Computed values

Compound; Symmetry; Case; Theory; Remark; Result; observed
RhVSi; Pnma, #62; -; DFT-r2SCAN; -; average volume per atom 13.8 Å^3/atom; -
GaNa₃F₆; R3̄, #148; -; DFT-r2SCAN; -; E_g (r2SCAN, no SOC) 7.12 eV; -
EuInI3; Cmcm; -; r2SCAN+rVV10; -; magnetic moment 1.40 μB/atom; -
luzonite-type In₀.₂₅Ga₀.₇₅P; -; temperature: 600 K; DFT-r2SCAN; -; "third- to second-order force ratio F_3/F_2 in percent at classical thermal displacements 22; four-phonon share of heat-carrying phonon scattering in per cent 32; 100 × κ_C/(κ_P + κ_C) 1"; -
RuCo2Ni3Cu2; C2/m; -; SevenNet-l3i5 (machine-learned potential); -; "G_VRH 77.56 GPa; Hill Young's modulus E_H 208.4 GPa; maximum zone-centre phonon frequency ω_max of the modelled cell 288.3 cm-1; enthalpy of mixing ΔH_mix from the Immm end members RuNi₅Cu₂ and RuCo₅Cu₂ 0.200 meV per atom; ν_H 0.344; v_L (polycrystal) 5.878 km/s"; -
Mo₂Ti₂C₃; I4/mmm, #139; -; PBEsol+DMFT; -; "largest lasting magnetic moment of any d shell in the paramagnetic regime 0.122 Bohr magnetons; largest instantaneous d-electron local moment 1.718 Bohr magnetons; mass enhancement factor 1.122"; -
VRuBaO₆; P312, #149; -; DFT-r2SCAN; -; "energy above the hull (EAH) 83 meV per atom; cohesive energy of the solid 5.52 eV atom⁻¹; mass per unit volume 4.94 g/cm³"; -
YTaO4; I-4m2; on the lattice of ScTaO4; DFT-HSE06; -; computed bandgap 4.24 eV; YTaO4 (P2/c): optical gap = 5.1 eV (at an unstated temperature, from absorption and luminescence, on a powder)
AlGa₃NP₃; Pmm2, #25; -; GFN1-xTB (tight binding); -; average volume per atom 19.6 Å^3/atom; -
ordered Sr₁.₅Ca₁.₅As₂N; P6̄2m, #189; -; PET-OMAD-S+D3(BJ) (machine-learned potential); without LO-TO splitting; ω_max(Γ) 383 cm-1; -
FePt5Cu4; P4/mmm; -; DFT-r2SCAN; -; "avg. Bader charge (Fe) 0.86 e; avg. Bader charge (Pt) -0.49 e; avg. Bader charge (Cu) 0.40 e"; -
a-Si₀.₇₄H₀.₂₆ (2.162 g/cc); -; -; r2SCAN+rVV10; a learned potential made the glass; "tensile modulus 91.0 GPa; mean coordination 4.00; bond length (mean) 2.334 angstrom; formation energy 0.208 eV atom⁻¹; P 2.9 GPa"; -